First-principles data

At the sX-LDA level, a Se(Pt) (q = 0) center in a sheet of Pt2MnSe6 (27 atoms/cell) (remark: doubtful: the k-mesh, or the interpolation on it, may be too coarse) shows a calculated widest band gap in the vicinity of the Fermi level of 0.406 eV. According to HSE06, chalcopyrite copper gallium sulfide has a calculated widest band gap in the vicinity of the Fermi level of 2.146 eV and a calculated gap between the highest occupied and lowest unoccupied levels of 2.146 eV. When CuGaS2 (I-42d) is measured, the band gap is 2.4 eV (chalcopyrite). At the r2SCAN level, a Te(Al) center in magnesium aluminate [I41/amd] (1/8 substitution) (remark: doubtful) shows a calculated widest band gap in the vicinity of the Fermi level of 1.132 eV. At the LDA level, Mg4STe3 [Pmn21] shows a calculated widest band gap in the vicinity of the Fermi level of 2.229 eV and a calculated gap between the highest occupied and lowest unoccupied levels of 2.229 eV. At the PBEsol level, a Na(Sr) center (14-fold site) in Bi2Sr5O2 [P4/mmm] (1/20 substitution) shows a calculated widest band gap in the vicinity of the Fermi level of 0.593 eV and a calculated gap between the highest occupied and lowest unoccupied levels of 0.000 eV. At the r2SCAN+rVV10 level, a V(In) (q = 0) center (site 5 of 5) in GaIn5P5As [Pmm2] (24 atoms/cell) shows a calculated widest band gap in the vicinity of the Fermi level of 0.480 eV and a calculated gap between the highest occupied and lowest unoccupied levels of 0.000 eV. According to DD-RSH-CAM, Hg6CdMgS8 [P-42m] has a calculated widest band gap in the vicinity of the Fermi level of 1.236 eV and a calculated gap between the highest occupied and lowest unoccupied levels of 1.236 eV. According to HSE06, a Pb(Si) center in 2H-silicon carbide [P63mc] (2.78% Pb-doped) has a calculated widest band gap in the vicinity of the Fermi level of 3.128 eV and a calculated gap between the highest occupied and lowest unoccupied levels of 3.128 eV. As measured, undoped SiC (2H, P63mc) has a band gap of 3.2 eV. At the HSE06 level, Be substituting for Al in Ga3AlPAs3 [Pc] (1 in 4) shows a calculated widest band gap in the vicinity of the Fermi level of 0.388 eV and a calculated gap between the highest occupied and lowest unoccupied levels of 0.000 eV. According to HSE06, a V(B) (q = 0) center in MgBa2B2S6 [C2/m] (33 atoms/cell) has a calculated widest band gap in the vicinity of the Fermi level of 1.967 eV, a calculated gap between the highest occupied and lowest unoccupied levels of 0.822 eV, a total spin moment per cell of 1 μ_B and a maximum local spin moment of 0.208 μ_B. At the HSE06 level, an Ag(Zn) center (site 6 of 6) in InZn3CuS5 [P1] (1/12 substitution) (remark: doubtful: the run may have ended in a false, metastable or unconverged electronic or spin state) shows a calculated widest band gap in the vicinity of the Fermi level of 2.090 eV and a calculated gap between the highest occupied and lowest unoccupied levels of 0.000 eV. According to HSE06, a neutral Cu-on-As antisite in CuAsO4 [C2/c] (36-atom cell) has a calculated widest band gap in the vicinity of the Fermi level of 1.950 eV, a calculated gap between the highest occupied and lowest unoccupied levels of 1.950 eV, a total spin moment per cell of 4 μ_B and a maximum local spin moment of 0.941 μ_B. According to HSE06, a Se(S) center in Cd2K2STe2 [C2/m] (1/4 substitution) has a calculated widest band gap in the vicinity of the Fermi level of 2.289 eV and a calculated gap between the highest occupied and lowest unoccupied levels of 2.289 eV. At the r2SCAN+rVV10 level, a Cd(Fe) center in AlFeBi2O6 [R-3] (1/4 substitution) (remark: not the ground state) shows a calculated widest band gap in the vicinity of the Fermi level of 1.188 eV and a calculated gap between the highest occupied and lowest unoccupied levels of 0.000 eV. At the optPBE-vdW level, a Br(I) center in HgAgSI [P212121] (1/8 substitution) shows a calculated widest band gap in the vicinity of the Fermi level of 1.419 eV and a calculated gap between the highest occupied and lowest unoccupied levels of 1.419 eV. At the r2SCAN level, a Ge(Al) center (site 3 of 3) in Al3Ga4P4As3 [Cm] (1/9 substitution) shows a calculated widest band gap in the vicinity of the Fermi level of 1.630 eV and a calculated gap between the highest occupied and lowest unoccupied levels of 0.000 eV.